- hafnium tin sulfide Hf₃Sn₂S₈ (space group R3̄m): GGA-PBE volume 26.4 Å³/atom
- sodium cadmium antimonide NaCdSb (space group F4̄3m): r²SCAN volume 27.8 Å³/atom
- Sr₄ON₂ (space group C2/m): r²SCAN+rVV10 volume 21.6 Å³/atom
- MnWO4 (space group F-43m): HSE volume 27.7 Å³/atom [experiment: MnWO4 (P2/c): volume = 11.53 Å³/atom (diffraction)]
- TiAgCuW intermetallic (space group P4mm): MACE-MPA-0 (machine-learned potential) volume 15.6 Å³/atom
- La₂MnAs₂Se (space group Pmmn): r²SCAN volume 26.9 Å³/atom
- Ti₂Sn intermetallic (space group Pnma), without spin polarization: r²SCAN volume 18.3 Å³/atom [experiment: Ti2Sn (P63/mmc): volume = 17.81 Å³/atom (diffraction)]
- GeSi₂ (space group I4̄m2): r²SCAN volume 20.9 Å³/atom
- La2CoFeO6 (space group R-3): r²SCAN volume 11.5 Å³/atom
- zinc-blende aluminum phosphide (space group F4̄3m): PET-OMat-S+D3(BJ) (machine-learned potential) volume 20.3 Å³/atom
- nickel gallium silicide Ni₃Ga₄Si₃ (space group Im3̄m): r²SCAN volume 14.0 Å³/atom
- potassium arsenide K₃As₇ (space group P3̄): r²SCAN+rVV10 volume 33.6 Å³/atom